{"formula": "MgSiPAs", "sg": "Cc", "xc": "SevenNet-l3i5 (machine-learned potential)", "bulk elastic modulus [GPa]": 67}
{"formula": "Mo3V3B4", "sg": "Amm2", "xc": "DFT (r2SCAN)", "bulk elastic modulus [GPa]": 298}
{"formula": "Sc4BS3", "sg": "Cmmm", "xc": "DFT (r2SCAN)", "bulk elastic modulus [GPa]": 104}
{"formula": "hafnium monosilicide (HfSi)", "sg": "Cmcm", "xc": "DFT (r2SCAN)", "bulk elastic modulus [GPa]": 161}
{"formula": "pyroxmangite (manganese(II) metasilicate)", "xc": "r²SCAN+U", "bulk elastic modulus [GPa]": 99, "measured": "MnSiO3 (clinopyroxene P21/c): bulk modulus = 102 GPa"}
{"formula": "Fe3SbP6O24", "sg": "R3", "xc": "r²SCAN+U", "bulk elastic modulus [GPa]": 41}
{"formula": "RhSrGe2Si", "sg": "I4mm", "xc": "DFT-PBEsol", "bulk elastic modulus [GPa]": 95}
{"formula": "Al8Ag3Ca3", "sg": "Immm", "xc": "DFT (r2SCAN)", "bulk elastic modulus [GPa]": 68}
{"formula": "AgAsSeO6", "sg": "P312", "xc": "DFT (r2SCAN)", "bulk elastic modulus [GPa]": 100}
{"formula": "GaLuO3", "sg": "P63cm", "xc": "DFT (r2SCAN)", "bulk elastic modulus [GPa]": 185}
{"formula": "H2AlBr5", "sg": "P1", "xc": "rVV10", "bulk elastic modulus [GPa]": 9}
{"formula": "distrontium copper trioxide (Sr2CuO3)", "sg": "Immm", "xc": "r²SCAN+U", "bulk elastic modulus [GPa]": 108}
{"formula": "C14H18N2Ni2O14", "sg": "P-1", "xc": "r²SCAN+U+rVV10", "bulk elastic modulus [GPa]": 33}
{"formula": "Ti3CAs", "sg": "Cmcm", "xc": "DFT (r2SCAN)", "bulk elastic modulus [GPa]": 173}
{"formula": "Be2Sb2O7", "sg": "P-1", "xc": "DFT-PBEsol", "bulk elastic modulus [GPa]": 157}
{"formula": "B2 TiCo", "sg": "Pm-3m", "xc": "DFT (r2SCAN)", "bulk elastic modulus [GPa]": 160, "measured": "bulk modulus = 154 GPa"}
{"formula": "Pb3Fe2Mn", "sg": "Cmmm", "xc": "DFT (r2SCAN)", "bulk elastic modulus [GPa]": 64}
{"formula": "Al3Mn2Mg3", "sg": "P4/mmm", "xc": "DFT (r2SCAN)", "bulk elastic modulus [GPa]": 66}
{"formula": "rubidium hexafluorotantalate(V) (RbTaF6)", "sg": "Fm-3m", "xc": "DFT-PBEsol", "bulk elastic modulus [GPa]": 14}
{"formula": "AlCa3N3", "sg": "P21/c", "xc": "DFT (r2SCAN)", "bulk elastic modulus [GPa]": 103}
{"formula": "Cd5FeY", "sg": "P4/mmm", "xc": "MACE-MPA-0 (machine-learned potential)", "remark": "not the ground state", "bulk elastic modulus [GPa]": 53}
{"formula": "TaS2H", "sg": "R3m", "xc": "rev-vdW-DF2", "bulk elastic modulus [GPa]": 59}
{"formula": "barium silicofluoride (BaSiF6)", "sg": "R-3m", "xc": "DFT (r2SCAN)", "bulk elastic modulus [GPa]": 62}
{"formula": "ZnSc2Ge2", "sg": "P4/mbm", "xc": "DFT (r2SCAN)", "bulk elastic modulus [GPa]": 95}